DFT results

| crystal | space group | case | measured | theory | remark | result |
|---|---|---|---|---|---|---|
| ferroelectric lithium niobate | - | - | electronic permittivity 4.5 (single crystal, at 1060 nm, square of refractive index at 1.06 um), refractive index 2.2 (at 1060 nm, 298 K), size of the birefringence 0.0919 (single crystal, at 600 nm) | HSE | - | electronic permittivity 4.57; refractive index 2.14; birefringence 0.062; reflectance below the gap 0.132; electronic polarisability 6.87 Å³ per formula unit |
| Ti7O13 | C2/m | - | - | r²SCAN | the magnetic order is undecided | largest atomic moment 0.09 μB; magnetisation 0.00 T; size of the spin polarisation at Fermi level 8 %; lead of parallel spins over the best other order 0.0 meV per magnetic atom |
| spinel CdIn2O4 | Fd-3m | -1.2% biaxial strain in the (111) plane | - | MACE-MPA-0 (machine-learned potential) | - | lowest optical phonon at the zone centre (negative if imaginary) 76.45 cm⁻¹ |
| BiCuTi | Pmma | - | - | r²SCAN+rVV10 | - | quadrupole coupling size (Cu) 25.7 MHz; highest NQR line (Cu) 14.5 MHz; field gradient Vzz (Bi) 44.7 ×10²¹ V/m²; field gradient's asymmetry (Bi) 0.30; quadrupole coupling size (Bi) 456 MHz; highest NQR line (Bi) 75.5 MHz |
| Zr2LiNa3O6 | C2/m | - | - | r²SCAN | - | electron density of states mass 1.6 m_e; effective density of conduction states at 300 K 5e+19 per cm³; distance to the next conduction band 0.41 eV; hole mass 3.8 m_e; hole density of states mass 9.3 m_e; effective density of valence states at 300 K 7.1e+20 per cm³ |
| C40 niobium disilicide | P6222 | - | volume 14.60 Å³/atom (diffraction) | LDA | - | volume 14 Å³ per atom |
| Ti5Si3/AlSb(001) stack | - | - | - | r²SCAN with HSE06 band edges | this method failed a lab check: a barrier's change between two contacts on one III–V crystal; this method failed a lab check: a barrier's change between two nitrides or other such compounds on Si or Ge | electron barrier 1.01 eV; hole barrier 0.56 eV |
| TiN(001) on In2O3(0001) (corundum structure) | - | - | - | r²SCAN+rVV10 | this method failed a lab check: a work of adhesion's change between two substrates | work of separation 1.31 J/m²; work of adhesion (at most twice the metal's surface energy) 1.31 J/m²; contact angle 105 degrees |
| FeTl2CsCl5 | I4/mcm | - | - | r²SCAN+U+rVV10 | - | largest spin moment within a sphere 3.48 μB |
| Fm-3m PbS(100) on P42/mnm SnO2(100) | - | - | - | r²SCAN+rVV10 | - | work of separation 0.391 J/m²; shortest distance across 2.59 Å; interface dipole -1.02 eV |
| C7H7ClO4 | P-1 | - | - | r²SCAN with spin–orbit coupling | - | valence spin splitting 0.00 meV; valence spin splitting coefficient α 0.00 eV Å; conduction spin splitting 0.00 meV; conduction spin splitting coefficient α 0.00 eV Å |
| LaIrGaN | P4/nmm | - | - | r²SCAN | - | quadrupole coupling size (Ga) 19.0 MHz; highest NQR line (Ga) 9.48 MHz; field gradient Vzz (N) 0.69 ×10²¹ V/m²; field gradient's asymmetry (N) 0.00; quadrupole coupling size (N) 0.340 MHz; highest NQR line (N) 0.255 MHz |
| Rh6Cu3SnSi2 | Immm | - | - | LDA | doubtful: it includes the strain energy of another functional's geometry | energy of formation -0.5 eV per atom |
| C6H24I2N4O2 | P21/c | - | - | r²SCAN+rVV10 | - | hole mass (along a) 0.73 m_e; hole mass (along b) 46 m_e; hole mass (along c) 48 m_e |
| Hg2TaV2S6 | P-1 | - | - | r²SCAN+rVV10 | - | magnetisation 0.16 T; spin polarisation at Fermi level 82 % |
| ZnNiPtSc | I-4m2 | - | - | GGA-PBEsol | - | lowest optical phonon at the zone centre (negative if imaginary) 135.8 cm⁻¹ |
| Y0.5La0.5ScO3/LaScO3, (001) orientation, at the in-plane lattice constant of SrSnO3 | - | - | - | a dielectric-dependent hybrid with spin–orbit coupling | this method failed a lab check: barrier for electrons | electron barrier from the first layer into the second -0.053 eV |
| Ag2SiS3 | P21/c | - | - | GGA-PBEsol | - | calculated smallest direct gap 1.491 eV |
| KTlAgCl6 | C2 | - | - | r²SCAN+rVV10 | - | mean electron mass 12.00 electron masses |
| In2PBi | I-42d | (110) surface, 8.9 Å film | - | GGA-PBEsol | - | calculated band gap 0.7 eV |
| Rh3NdB | Pm-3m | - | - | r²SCAN | - | field gradient Vzz (Nd) 0.00 ×10²¹ V/m²; field gradient Vzz (Rh) -4.29 ×10²¹ V/m²; field gradient's asymmetry (Rh) 0.00; field gradient Vzz (B) 0.00 ×10²¹ V/m² |
| C4H7AsO2S2 | Fdd2 | - | - | r²SCAN+rVV10 | - | energy above hull 159 meV/atom; cohesive energy 4.21 eV/atom; density 2.25 g/cm³ |
| Sn3NiMg | C2/m | - | - | r²SCAN | - | unscreened plasma energy of free electrons 4.71 eV; least unscreened plasma energy over polarisations 3.13 eV; lowest plasmon 13.89 eV; plasmonic quality −ε1/ε2 at 633 nm 0.57; sunlight absorbed by an opaque piece 30 %; daylight through a 10 nm film 19 % |
| MgTaNi14 | P4/mmm | - | - | r²SCAN with spin–orbit coupling | - | magnetic hardness parameter 1.18; bound on the energy product 43 kJ/m³; spin magnetisation 0.47 T |
| Pt3NbLa2Ge4 | P-4m2 | - | - | r²SCAN | - | nearest neighbours (Pt–Ge) 2.51 Å; nearest neighbours (Nb–Ge) 2.62 Å; nearest neighbours (La–Pt) 3.30 Å |
| PbSnTe2 | P4/mmm | holes | - | r²SCAN with spin–orbit coupling | The undoped crystal's own electrons and holes change the coefficient by 10 μV/K or more up to 10¹⁹ per cm³ at 300 K, up to 10¹⁹ at 600 K and up to 10²⁰ at 900 K, and the second set's often at heavier doping and lower temperature too. Those values hang on the gap, and on giving electrons and holes the same relaxation time. r2SCAN usually makes a gap too narrow. HSE06 gives these bands a gap of 0.04 eV | Seebeck coefficient at 600 K (doping 1e+19 per cm³) 77 μV/K; Seebeck coefficient at 600 K (doping 1e+20 per cm³) 141 μV/K; Seebeck coefficient at 600 K (doping 1e+21 per cm³) 76 μV/K |
| SnAsSe | Pnna | - | - | HSE | - | calculated band gap 1.9 eV |
| ZrRuPt2 | P4/mmm | - | - | r²SCAN | - | reflectance (450 nm) 57 %; reflectance (550 nm) 56 %; reflectance (633 nm) 49 %; reflectance (650 nm) 48 % |
| Pd3RhGe2 | Pmc21 | - | - | r²SCAN | - | permittivity at 633 nm (ε1) -0.12; permittivity at 633 nm (ε2) 22 |
| Lu4Hf3O12 | P-1 | electrons | - | r²SCAN with spin–orbit coupling | - | Seebeck coefficient at 900 K (doping 1e+18 per cm³) -732 μV/K; Seebeck coefficient at 900 K (doping 1e+19 per cm³) -534 μV/K; Seebeck coefficient at 900 K (doping 1e+20 per cm³) -336 μV/K; Seebeck coefficient at 900 K (doping 1e+21 per cm³) -142 μV/K |
| HfIrSn | P-62c | - | - | r²SCAN | - | bulk modulus 176 GPa |
| Cd2TeS | P3m1 | - | - | r²SCAN+rVV10 shifted to the HSE06 gap | - | calculated onset above band gap 0.08 eV; onset of direct absorption at 10 per μm 3.21 eV; direct absorption at 589 nm 3.2 per μm; efficiency of an ideal solar cell 0.5 μm thick by direct absorption 23.7 % |